Computed values

The (001) surface plane of Sr$_{2}$Ga$_{3}$ (#63) (8.6 Å film) was studied in GGA-PBEsol, where its work function Φ equals 3.15 eV.
C$_{14}$H$_{8}$Se$_{2}$ (#61) was studied in PET-OMat-S+D3(BJ) (machine-learned potential), where its V/N equals 11.5 Å³ per atom. In experiments on it, the volume is 11.95 Å³/atom (293 K, diffraction).
RuZnP (Pnma) was studied in r2SCAN meta-GGA, where its shortest Ru–P distance equals 2.30 Å and its shortest Zn–P distance equals 2.57 Å.
BeCdSe$_{2}$ (#122) was studied in GGA-PBEsol, where its incompressibility equals 64 GPa.
Ru2CuAl3 (Cmmm) was studied in DFT-LDA, where its calculated band-gap energy equals 0.00 eV.
Within HSEsol, AgGeS (P-3m1) is found to have a calculated density of 5.36 g cm⁻³ and an E$_{hull}$ (compound itself excluded from the hull) of 87 meV/atom.
Within r²SCAN with HSE06 band edges, a Zr substitutional on La in La$_{3}$Cu$_{3}$Sb$_{4}$ (#220) (in the growth that favours it most) is found to have a defect formation energy at mid-gap of 0.66 eV.
cubic ScPdSb (110) on top of zinc-blende BN (110) was studied in r²SCAN+rVV10, where its interface separation energy equals 1.28 J/m^2, its shortest nearest-neighbour distance across the interface equals 2.16 Å and its interface dipole Δ equals -0.706 eV.
Within r²SCAN+rVV10, NbMoSe$_{4}$ (#187) is found to have a maximum spin moment within an atomic sphere of 0.47 Bohr magnetons.
Within HSE06 hybrid DFT, the (100) surface of Sr3AsBi (Pmmn) (7.2 Å film) is found to have a surface energy σ of 0.70 J/m^2.
Within r2SCAN meta-GGA, Sr$_{2}$Mg$_{2}$Pt (#15) is found to have a calculated E$_{gap}$ with SO coupling of 0.00 eV.
Sn2SSe3 (Pmm2) was studied in DFT-LDA, where its DOS within ~0.4 eV of E$_{F}$ equals 0.221 states/eV per atom.
CsAu$_{2}$In$_{3}$ (#166) was studied in GGA-PBEsol, where its phonon-limited resistivity along the most conductive direction at 300 K, including spin-orbit coupling equals 19.44 micro-ohm cm, its ρ$_{max}$/ρ$_{min}$ over crystal directions (SOC included) equals 45.94, its ρ$_{ph}$(77 K) from Ziman's formula (SOC included) equals 6.35 micro-ohm cm, its relative temperature coefficient of the electron-phonon resistivity, d(ln ρ)/dT, at 300 K with spin-orbit coupling (SOC) equals 0.341 % per K, its τ$_{Drude}$ (300 K, SOC) equals 13.0 fs and its PBEsol plasma energy including spin-orbit coupling equals 3.61 eV.
MnOs$_{2}$O$_{8}$ (#2) was studied in r²SCAN+rVV10, where its electron m* at 10° relative to [01$\bar{1}$] equals 0.61 m_0, its electron m* at 11° relative to [011] equals 1.5 m_0 and its electron mass 3° off the a-axis equals 17 m_0.
The (221) surface plane of Ni$_{2}$PtGa (#123) was studied in r2SCAN meta-GGA, where its work function Φ equals 4.67 eV.
Within r2SCAN meta-GGA, KBPO$_{4}$F (#9) is found to have a frequency of the highest polar LO mode of 1300 cm-1.